Q: What does r²SCAN give for KTlI2 in Cm?
A: The D_calc is 4.29 g/cm³ and the cohesive energy E_c is 2.56 eV atom⁻¹.

Q: What does GGA-PBEsol give for Ba2NH in R-3m (biaxially strained by -1% in the (0001) plane)?
A: The strain along the (0001) plane normal is 0.707 %.

Q: What does r²SCAN give for Ti2H5 in R-3m?
A: The D_calc is 3.84 g/cm³, the cohesive energy E_c is 3.37 eV atom⁻¹ and the N(E_F) is 0.376 per eV per atom.

Task: estimate the GGA-PBEsol result for Os in P6_3/mmc.
Answer: DOS within ~0.2 eV of E_F 0.588 states/eV per atom, average Fermi velocity 8.007 10⁵ m/s, shear modulus (VRH average) 283.5 GPa, Young's modulus E in the Hill approximation 698.8 GPa, second-order elastic constant C11 797.5 GPa and second-order elastic constant C12 244.2 GPa
When it is measured, the shear modulus is 275.2 GPa (single crystal, Hill average of measured single-crystal constants), the Young's modulus is 620 GPa (hexagonal, 298 K), the C11 is 749.5 GPa (single crystal, 300 K) and the C12 is 229.9 GPa (single crystal, 300 K).